Calculated properties

We ran HSE06 on ordered Mg₀.₅Zn₀.₅TiO₃ in R3 and found that its calculated min. direct gap is 5.03 eV and its calculated band gap including spin-orbit coupling is 4.97 eV. We ran HSE06 on NaTl₃Pa₂Te₆ in C2/m and found that its calculated min. direct gap is 1.43 eV. When Zr6CI14 in Cmce is calculated with HSE06, the calculated min. direct gap is 1.33 eV, the calculated band gap including spin-orbit coupling is 1.26 eV and the calculated lowest direct energy gap with spin–orbit effects is 1.30 eV. We ran HSE06 on Cs₃ScTa₂O₈ in P-3m1 and found that its calculated min. direct gap is 6.16 eV, its calculated band gap including spin-orbit coupling is 6.04 eV and its calculated lowest direct energy gap with spin–orbit effects is 6.13 eV. We ran HSE06 on Rb₂K₂OI₂ in I4/mmm and found that its calculated min. direct gap is 2.44 eV, its calculated band gap including spin-orbit coupling is 2.43 eV and its calculated lowest direct energy gap with spin–orbit effects is 2.43 eV. When Li₂PrNpO₂Se₂ in P4mm is calculated with r2SCAN (remark: 4f levels left out), the calculated min. direct gap is 1.14 eV. As measured, GeO2 (rutile, P42/mnm) has an optical gap of 5.35 eV (direct-allowed transition). As measured, GeO2 (α, tetragonal, P42/mnm) has a density of 6.239 g/cm³ (293 K). When GeO₂ in Pmn2₁ is calculated with HSE06, the calculated min. direct gap is 4.10 eV, the density is 6.07 g/cm^3 and the formation energy with respect to competing phases is 25 meV per atom. We ran HSE06 on LuPtH in P6₃/mmc and found that its calculated min. direct gap is 0.93 eV. When Ra₃CaSn₂O₆ in P-3m1 is calculated with HSE06, the calculated min. direct gap is 2.82 eV, the calculated band gap including spin-orbit coupling is 2.51 eV and the calculated lowest direct energy gap with spin–orbit effects is 2.80 eV. We ran HSE06 on RbAgInBr₆ in C2 and found that its calculated min. direct gap is 1.25 eV. We ran HSE06 on Na₂Pb(OH)₆ in R-3 and found that its calculated min. direct gap is 4.15 eV, its calculated band gap including spin-orbit coupling is 4.02 eV and its calculated lowest direct energy gap with spin–orbit effects is 4.15 eV. We ran HSE06 on CuC₄N₁₀H₁₀Cl₂ in P-1 and found that its calculated min. direct gap is 3.34 eV. We ran HSE06+D3 on Ni₂O(SO₄)₂·9H₂O in P1 and found that its calculated min. direct gap is 3.13 eV and its density is 2.38 g/cm^3. We ran HSE06 on LiMnAs₂O₇ in P1 and found that its calculated min. direct gap is 3.02 eV. When BeP₂ in C2/c is calculated with HSE06, the calculated min. direct gap is 1.65 eV. When Al₂Ge₂O₇ in C2/c is calculated with HSE06, the calculated min. direct gap is 5.63 eV and the calculated band gap including spin-orbit coupling is 5.63 eV. As measured, CuAlS2 (I-42d) has a band gap of 3.5 eV (chalcopyrite) and a density of 3.45 g/cm³. When chalcopyrite CuAlS₂ is calculated with HSE06, the calculated min. direct gap is 3.15 eV, the density is 3.44 g/cm^3 and the formation energy with respect to competing phases is -89 meV per atom. When C7H6MnN4O2 in P21/c is calculated with HSE06, the calculated min. direct gap is 3.60 eV. When GeSb in C2/m is calculated with HSE06, the calculated min. direct gap is 0.60 eV. We ran HSE06 on Lu₂Te₃ in C2/m and found that its calculated min. direct gap is 1.95 eV and its calculated band gap including spin-orbit coupling is 1.00 eV. When AgNiPS₄ in C2 is calculated with r2SCAN+rVV10, the calculated min. direct gap is 0.76 eV. We ran HSE06 on Cs₂LaBiSe₄ in P2/m and found that its calculated min. direct gap is 2.58 eV, its calculated band gap including spin-orbit coupling is 1.82 eV and its calculated lowest direct energy gap with spin–orbit effects is 2.04 eV. When defect pyrochlore CsFe₂F₆ in Pnma is calculated with HSE06, the calculated min. direct gap is 1.43 eV. When K₂SiH₂F₄ in C2/m is calculated with HSE06, the calculated min. direct gap is 8.19 eV and the calculated band gap including spin-orbit coupling is 8.19 eV. When K₂TcBrCl₅ in I4mm is calculated with r2SCAN+rVV10, the calculated min. direct gap is 2.06 eV. Measurements on LaSF (P4/nmm) find a band gap of 2.71 eV (powder, diffuse reflectance) and a band gap of 2.8 eV (optical absorption edge). When LaSF in P4/nmm is calculated with GW (G0W0@r2SCAN), the calculated min. direct gap is 3.06 eV, the quasi-particle pole strength at the valence band top is 0.78, the quasiparticle weight at the conduction band minimum is 0.81, the calculated band gap including spin-orbit coupling is 3.03 eV and the calculated lowest direct energy gap with spin–orbit effects is 3.03 eV. When ScTa₃O₆ in P6₃22 is calculated with HSE06, the calculated min. direct gap is 2.06 eV, the calculated band gap including spin-orbit coupling is 1.89 eV and the density is 9.64 g/cm^3. When SnP2Se3S3 in R3 is calculated with HSE06, the calculated min. direct gap is 1.68 eV. We ran r2SCAN+rVV10, corrected for spin-orbit coupling on Bi₂I₄O₁₃ in P2₁2₁2₁ and found that its calculated min. direct gap is 3.19 eV. We ran r2SCAN on LiLa(CN2)2 in P21/m and found that its calculated min. direct gap is 3.59 eV. When La₃Ga₅O₁₂ in Ia-3d is calculated with HSE06, the calculated min. direct gap is 4.77 eV. We ran HSE06 on BiAlO3 in R-3 and found that its calculated min. direct gap is 4.68 eV.